intermetallic HfNb2Mo [P4/mmm] / optB88-vdW / theoretical band gap: 0.00 eV
PbB2O3F2 [P31m] / hybrid DFT (HSE06) / theoretical band gap: 6.73 eV
Co2FeAl4 [I4mm] / r2SCAN+rVV10 / theoretical band gap: 0.00 eV
LuScCu2O2Se2 [P4mm] / DSH / theoretical band gap: 2.58 eV
InAl2BN4 [P-42m], at 2.5 GPa / DFT (r2SCAN) / theoretical band gap: 2.60 eV
GeF4 [C2/c] / GW (G0W0 from r2SCAN) / theoretical band gap: 10.72 eV
intermetallic HfZr2Fe3 [P4/mmm] / DFT (r2SCAN) / theoretical band gap: 0.00 eV
WMoTe4 [Cmm2] / r2SCAN+rVV10 / theoretical band gap: 1.05 eV
strontium lanthanum selenide (SrLa2Se4) [I-42d] / hybrid DFT (HSE06) / theoretical band gap: 2.65 eV
cesium silver palladium fluoride (Cs3AgPd2F9) [P-3m1] / DFT (r2SCAN) / theoretical band gap: 0.00 eV
Eu2Cu(SO4)2(TeO3)2 [P-1] / r2SCAN+U / theoretical band gap: 0.23 eV
yttrium zirconium oxide (Y2Zr2O7) [Fd-3m] / GW (G0W0 from r2SCAN) / theoretical band gap: 4.94 eV
cadmium mercury telluride (CdHg5Te6) [P3m1] / LDA (VWN) / theoretical band gap: 0.00 eV
KSrPS4 [Pnma] / hybrid DFT (HSE06) / theoretical band gap: 3.73 eV [observed: band gap = 3.84 eV (orthorhombic, TlEuPS4 type, powder, 300 K, UV-vis diffuse reflectance)]
MoMnGa [I4mm] / DFT (r2SCAN) / theoretical band gap: 0.00 eV
rubidium yttrium titanium selenide (Rb2Y2TiSe6) [C2/m] / hybrid DFT (HSE06) / theoretical band gap: 1.70 eV